DFT results

Ag2CaGe2 in I4/mmm, tetragonal by DFT-r2SCAN => cell volume per atom 20.4 Å^3/atom; vs experiment: volume = 20.49 Å³/atom (diffraction)
ScBaGeH in P3m1, trigonal, at the lattice parameters of BaAlGeH by r2SCAN0 => calculated smallest valence-to-conduction band gap at the same k-point 2.755 eV
Nb2O5 in I-4, tetragonal by DFT-r2SCAN => cell volume per atom 13.8 Å^3/atom; vs experiment: Nb2O5 (C2/c): volume = 11.91 Å³/atom (diffraction)
ZnSe in P63/mmc by DFT-r2SCAN (remark: doubtful) => DOS near E_F (about ±0.2 eV) 0.032 states/eV per atom
LuRbF4 in Cmcm, orthorhombic by DFT-r2SCAN => cell volume per atom 19.6 Å^3/atom
In2SiTe5 in Imm2, orthorhombic by DFT-r2SCAN => bulk elastic modulus 21 GPa
ZnMgO2 in R-3m, rhombohedral by PBE+D3(BJ) => calculated band gap E_g 2.62 eV; vs experiment: Mg0.5Zn0.5O (alloy): band gap = 4.5 eV (film)
BiCuThO in P4/nmm, tetragonal by HSE06 with spin-orbit coupling => E_inv (HSE06, negative for inverted bands) -0.47 eV, topologically nontrivial band gap calculated with HSE06 0.00 eV
Pm4Sr2H2O7 in C2/m, monoclinic by DFT-r2SCAN => theoretical density 6.10 g/cm³, energy above the lowest-energy combination of other phases 84 meV/atom
Tc2TaLu in Fm-3m, cubic by DFT-r2SCAN => net magnetization 0.00 μ_B/atom
PdAs2 in C2/c, monoclinic by r2SCAN+rVV10 => cell volume per atom 19.6 Å^3/atom; vs experiment: PdAs2 (Pa-3): volume = 17.87 Å³/atom (diffraction)
CaKF3 fluoroperovskite in Pm-3m, cubic by RPBE => calculated smallest valence-to-conduction band gap at the same k-point 6.495 eV; vs experiment: CaKF3 (Pnma): band gap = 10.86 eV
stannite CuZn2GaSe4 in I-42m by r2SCAN+rVV10 => net magnetization 0.00 μ_B/atom
stannite-type SnHgCu2Se4 by DFT-HSE06 => net magnetization 0.00 μ_B/atom
GaPtZr in F-43m, cubic by DFT-r2SCAN => net magnetization 0.33 μ_B/atom
Ba2KSbO in Cmcm, orthorhombic by r2SCAN+rVV10 => formation enthalpy -1.75 eV atom⁻¹